Calculated properties

TiWS₂Se₂ in Cm | r2SCAN+rVV10 | mean atomic volume 20 Å³ per atom
Cd₂SiS₄ in I4̄2m, ε_[100] = +1%, uniaxial | r2SCAN | mean atomic volume 25 Å³ per atom
PtPd₂Cd in P4/mmm | rev-vdW-DF2 | mean atomic volume 16 Å³ per atom
K2CrO4 in Pnma, no spin | r2SCAN+U | mean atomic volume 17 Å³ per atom [expt.: K2CrO4 (Pnma): volume 16.84 Å³/atom (diffraction)]
Ba4PtZn3 in Pmm2 | r2SCAN | mean atomic volume 34 Å³ per atom
omega-Zr in P6/mmm | r2SCAN | mean atomic volume 23 Å³ per atom [expt.: Zr (Im-3m): volume 23.72 Å³/atom (diffraction)]
BaCd₂(AsO₄)₂ in R3̄ | r2SCAN | mean atomic volume 14 Å³ per atom
Cu₁₂SbO₄(PO₄)₃ in P3m1 | r2SCANh | mean atomic volume 12 Å³ per atom
CaIrSb in Pnma | r2SCAN | mean atomic volume 22 Å³ per atom
Nb₈CuNi₃Ga₁₂ in R3̄m | PBEsol | mean atomic volume 14 Å³ per atom
LiEuAs in Pnma | r2SCAN | mean atomic volume 22 Å³ per atom
KPdF₃ in Pm3̄m | r2SCAN | mean atomic volume 16 Å³ per atom
SrAgGa₃ in I4mm | r2SCAN | mean atomic volume 21 Å³ per atom
ordered Ba₀.₅Sr₀.₅MgIn₃ in C222, -1.5% (001) biaxial strain | PET-OMat-S (machine-learned potential) | mean atomic volume 29 Å³ per atom
CaRuO₄F in C2/m | SevenNet-l3i5 (machine-learned potential) | mean atomic volume 19 Å³ per atom
Sr₂ZnGa₄Al₃ in P4̄m2 | r2SCAN | mean atomic volume 21 Å³ per atom
ordered AgSn₀.₅Ge₀.₅SiP₃ in P1, ordering with P1 symmetry, 71% of pairs unlike | PBEsol | mean atomic volume 21 Å³ per atom
Ti₃Te₄ in R3̄m | rev-vdW-DF2 | mean atomic volume 25 Å³ per atom
NaLiCdTe₂ in P3m1 | r2SCAN+rVV10 | mean atomic volume 28 Å³ per atom
Cs₂Nd₂US₆ in C2/m | r2SCAN+rVV10 | mean atomic volume 33 Å³ per atom
Ba₃SiO₄(O₂) in C2/c | r2SCAN | mean atomic volume 17 Å³ per atom
cubic GeTe in Fm3̄m | rev-vdW-DF2 | mean atomic volume 27 Å³ per atom [expt.: volume 27.27 Å³/atom (diffraction)]
ScPaI6 in C2/m | r2SCAN+rVV10 | mean atomic volume 40 Å³ per atom
La₂B₃Br in P6̄m2 | r2SCAN | mean atomic volume 19 Å³ per atom